Computed values

Formula	Space group	System	Method	Remark	Result	expt.
tricopper silicide (0001) surface	P6₃/mmc	film thickness 8.1 Å	r2SCAN+D4	doubtful	workfunction 4.8 eV	-
CaRh₂Al	P4/mmm	-	r²SCAN	-	Rh–Al nearest-neighbor distance 2.60 Å; Ca–Rh nearest-neighbor distance 2.94 Å	-
ZrSnSe3	C2/m	-	r2SCAN+rVV10	-	formation energy relative to the convex hull 84 meV/atom; atomization energy per atom 4.56 eV per atom; mass per unit volume 5.12 g cm⁻³; spin-orbit-corrected formation energy per atom -1.047 eV per atom	-
SrNiPdBi₂ (101̄) surface	P2₁/m	spin-unpolarized	r²SCAN	-	workfunction 3.1 eV	-
LiSrIrH₆	F4̄3m	-	r2SCAN shifted to the HSE06 gap with spin–orbit coupling	-	threshold energy for direct absorption of 10 per micrometer 5.69 eV; direct absorption coefficient at 589 nm 0.00 per μm; η_max of an ideal 0.5 μm thick solar cell (direct transitions only) 0.0 %	-
L12 Pd₃Cu	-	-	r²SCAN	-	rms atomic displacement of palladium per Cartesian direction at 0 K 0.036 Å; rms atomic displacement of copper per Cartesian direction at 0 K 0.044 Å	-
PdRhTe	Pnma	-	r²SCAN	-	bulk modulus B0 142 GPa	-
Cu2CdGeS2Se2	Fmm2	-	r²SCAN	-	harmonic mean of the directional hole effective masses 0.469 m_e	-
Mg₃HgO₄	Pmmm	-	SevenNet-0 (machine-learned potential)	-	shear modulus (VRH average) 34.12 GPa; Hill-averaged Young's modulus 94.91 GPa; ν_VRH 0.391; longitudinal wave speed cL in a polycrystal 5.523 km/s; shear sound speed (polycrystalline) 2.339 km/s; ΘD (elastic) 351.5 K	-
AgSn₂GeAs₄	I4̄2m	-	r2SCAN+rVV10	-	G 7.7 GPa; Young modulus 22.2 GPa; ν 0.43; mass per unit volume 5.54 g cm⁻³; bulk modulus under hydrostatic loading 55.0 GPa; universal anisotropy index A^U 1.1	-
CaAuSb	F-43m	-	r2SCAN+rVV10	-	G 33 GPa; Young modulus 85 GPa	-
Mg₂YCu₂	I4/mmm	at the lattice parameters of Mg₂YPd₂	HSE06	-	density of states N(E) averaged over approximately EF ± 0.2 eV 0.461 states/eV per atom	-
Mn₂AlCr₃S₈	R3̄m	temperature: 300 K	r²SCAN	-	lattice thermal conductivity 16 W/m-K; kL (no isotope scattering) 17 W/m-K; lattice thermal conductivity at a grain size of 100 nm 7.4 W/m-K; lattice component of thermal diffusivity 8.3 mm²/s; volumetric specific heat at constant volume 1.97 MJ/(m³ K); anharmonic phonon line width in % of frequency (heat-capacity-weighted average) 0.66	-
Cs₂Na₂HgSb₂	R3̄m	-	r²SCAN	-	formation energy from the elements -0.5 eV per atom	-
Sr₄InP	C2/c	-	r²SCAN	-	total magnetic moment per atom 0.0 Bohr magnetons per atom	-
RbNa3Pa4O12	Im-3	-	r²SCAN	-	n(O 2p) per atom summed over filled states 4.7; occupied O 2p band centre relative to the VBM -1.76 eV	-
Sc₃In gate electrode on amorphous HfO₂	-	-	r²SCAN	a learned potential made the glass; this method failed a lab check: effective work function on HfO₂	Φm,eff 3.381 eV	-
manganese tetraboride	Pnnm	under uniaxial strain of +0.75% in the [100] direction	PBEsol+DMFT	-	maximum dynamically screened moment of a d shell in the paramagnetic state 0.448 Bohr magnetons; largest instantaneous d-electron local moment 1.797 Bohr magnetons; quasiparticle mass renormalisation 1.847	-
Rh3CuB2	Ibam	-	r²SCAN	-	Cu–B nearest-neighbor distance 2.13 Å; Rh–B nearest-neighbor distance 2.14 Å	-
Al35MoN36	P3m1	-	HSEsol	the magnetic order is undecided	total magnetic moment per atom 0.0 Bohr magnetons per atom	-
C11H7NO6	P-1	-	HSE06	-	computed minimum direct energy gap 2.97 eV; computed band gap including spin-orbit coupling 2.93 eV	-
bcc silicon	-	-	GFN1-xTB (tight binding)	-	average volume per atom 17 A^3/atom	Si (Fd-3m): volume 20.02 Å³/atom (300 K, diffraction)
Pnnm PtGe2(010) on Fm-3m MgO(100)	-	-	r2SCAN+rVV10	this method failed a lab check: work of separation	work of separation per unit area 0.73 J/m²	-
Pb₂NiNpO₈	Cmmm	-	r2SCAN+U	-	formation energy relative to the convex hull 46 meV/atom; mass per unit volume 8.64 g cm⁻³; spin-orbit-corrected formation energy per atom -1.719 eV per atom	-
ZrNi₂Si₂	I4/mmm	-2.25% biaxial (110) strain at constant perpendicular cell length	r²SCAN	-	lowest ω_opt(Γ) (< 0 if imaginary) 177.6 1/cm	-
In₀.₆₁Ga₀.₂₆Sn₀.₁₃O₁.₅₆₅ glass	-	-	r2SCAN+rVV10	a learned potential made the glass	phonon heat capacity Cv(500 K) in the harmonic approximation 0.449 J/(g K); phonon heat capacity Cv(600 K) in the harmonic approximation 0.463 J/(g K)	-
Zr₂PtNi₃In₂	P4̄m2	-	SevenNet-0 (machine-learned potential)	doubtful: it relaxed to a cell whose proportions differ from the given one's by over 8%; without LO-TO splitting	highest phonon wavenumber at q = 0 (without LO–TO splitting) 182 1/cm	-
SrB₄S₇ (010) surface	Pmn2₁	terminated by 2 S over SrB₂S	r²SCAN	-	filled surface-state level above Ev 0.56 eV; E_CBM − ESS (lowest unoccupied surface state) 0.45 eV; half the trace of the surface stress tensor (tensile positive) 0.1 N/m	-
SrB5O7F3	Cmc21	at 600 K	r²SCAN	-	median speed of heat-carrying phonons along the lowest-κ direction 1.9 km/s	-
Nd₅Si₃C	P6₃/mcm	-	r²SCAN	-	formation energy from the elements -0.6 eV per atom	-
C₄H₅N₃O₅	P1̄	-	LDA	-	computed minimum direct band gap 2.745 eV	-
C4H4O4	Pc	-	HSE06	-	computed band gap 4.3 eV	-